First-principles data

When CaPb3Cl4F4 (#99) is calculated with r²SCAN, the nearest neighbours (Ca–F) is 2.38 Å, the nearest neighbours (Pb–F) is 2.52 Å, the nearest neighbours (Ca–Cl) is 3.06 Å and the nearest neighbours (Pb–Cl) is 3.06 Å.
We ran HSE06 on the (10-10) face of MgNH (#175) (H-terminated, with MgN beneath, from the bulk band edges) and found that its surface ionization energy is 5.15 eV.
When AlB2-type CrB2 (+2.25% biaxial strain in the (11-20) plane) is calculated with MACE-MPA-0 (machine-learned potential), the lowest optical phonon at the zone centre (negative if imaginary) is 338.9 cm⁻¹.
When Sc2GaAl (#123) is calculated with r²SCAN, the formation energy is -0.55 eV per atom.
We ran r2SCAN+U on Mg2TiO2(BO3) (#55) and found that its field gradient Vzz (Ti) is -4.68 ×10²¹ V/m², its field gradient's asymmetry (Ti) is 0.91, its quadrupole coupling size (Ti) is 28.0 MHz, its highest NQR line (Ti) is 5.46 MHz, its field gradient Vzz (B) is 2.79 ×10²¹ V/m² and its field gradient's asymmetry (B) is 0.08.
We ran r²SCAN on Hf2Zn3Si (#69) and found that its density of states within about 0.4 eV of the Fermi level is 0.296 states/eV per atom.
When ZnSc2GeN4 (#121) is calculated with HSE06, the volume is 13.0 Å³ per atom.
When La2PdPtSi4 (#38) is calculated with r²SCAN, the field gradient Vzz (Pd) is 2.40 ×10²¹ V/m², the field gradient's asymmetry (Pd) is 0.90, the quadrupole coupling size (Pd) is 38.2 MHz and the highest NQR line (Pd) is 10.3 MHz.
We ran r2SCAN+rVV10 on Ta2Te2Se (#12) and found that its layer spacing in the crystal is 7.13 Å and its shortest contact between layers is 3.72 Å.
When Sc4C (#164) is calculated with r²SCAN (remark: elastically unstable), the elastic constant (C11) is 165 GPa, the elastic constant (C12) is 43.0 GPa, the elastic constant (C13) is 2.9 GPa, the elastic constant (C33) is 152 GPa, the elastic constant (C44) is -14.4 GPa and the elastic constant (C14) is 1.7 GPa.
When MgIn2GeO6 (R3) is calculated with r²SCAN, the energy above hull is 42 meV/atom, the cohesive energy is 4.80 eV/atom and the density is 6.38 g/cm³.
We ran r²SCAN on K2ZrGe2O7 (#15) and found that its shear modulus is 42 GPa and its Young's modulus is 104 GPa.
When EuOsIrSi2 (#119) is calculated with r²SCAN, the reflectance (450 nm) is 40 %, the reflectance (550 nm) is 42 %, the reflectance (633 nm) is 41 % and the reflectance (650 nm) is 41 %.
When TlNbO(P2O7) (P21/c) is calculated with r²SCAN, the formation energy is -2.40 eV per atom.
We ran r²SCAN on P2Te2O9 (Cc) and found that its strongest Raman line is 469 cm-1, its strongest Raman line percent of area is 11, its strongest Raman line efficiency is 90 ×10⁻⁹ per cm per sr, its total Raman efficiency is 830 ×10⁻⁹ per cm per sr and its mean electronic permittivity is 3.65.
We ran r²SCAN on Hf5TeSe7 (#8) and found that its formation energy is -1.40 eV per atom.
When SrHfO3 (Pnma) is measured, the static permittivity is 26.2 (orthorhombic perovskite, 300 K, parallel-plate capacitance). When orthorhombic perovskite SrHfO3 (#62) is calculated with r²SCAN, the static dielectric constant is 29.5.
When 1T-TiTe2 (#164) (+4.5% shear strain between [1-100] and [11-20]) is calculated with LDA, the density of states within about 0.2 eV of the Fermi level is 0.490 states/eV per atom, the mean Fermi velocity is 4.483 10⁵ m/s, the energy relative to the unstrained cell is 5.770 meV/atom and the shear stress is 1.617 GPa.
When the (100) face of AgNb2PS10 (#15) (S-terminated, with Ag beneath) is calculated with r2SCAN+rVV10, the outer atoms move out from slab middle (S) is 0.01 Å.
When Sc5Co2As (I4/mcm) is calculated with r²SCAN, the electrons per atom (filled shells, As 4p) is 4.1 and the band centre from the Fermi level (filled shells, As 4p) is -3.65 eV.
In the lab, unstrained Ni2In3 (P-3m1) shows a volume of 17.65 Å³/atom (diffraction). We ran r2SCAN+rVV10 on Ni2In3 (#164) (-1% biaxial strain in the (11-20) plane) and found that its volume is 17.2 Å³ per atom.
We ran r²SCAN on BiPdSbO6 (#149) and found that its electron Frohlich coupling is 1.50, its electron polaron binding is 66 meV, its electron polaron mass is 0.81 m_e and its mean longitudinal polar phonon is 43 meV.
When LiSr3IrO6 (#15) is calculated with HSE06, the calculated least direct gap is 1.60 eV.
When amorphous Ti64B30W6 is calculated with r²SCAN (remark: a learned potential made the glass; this method failed its lab check), the total thermal conductivity (600 K) is 7.92 W/(m K).